First-principles data

evGW@r2SCAN gives SiSn (P3m1) a theoretical direct gap E$_{g}$,dir of 1.035 eV.
DD-r2SCANH+SOC predicts that CdS$_{4}$Te$_{2}$Zn$_{5}$ (Cm) has a theoretical direct gap E$_{g}$,dir of 1.944 eV.
HSE06 gives K3RbCu2Sb2 (Pm) a theoretical direct gap E$_{g}$,dir of 1.886 eV.
LDA gives BaSrTa2N2O4 (I4mm) a theoretical direct gap E$_{g}$,dir of 1.236 eV. As measured, BaSrTa2N2O4 (alloy, Pm-3m) has a band gap of 1.95 eV (diffuse reflectance).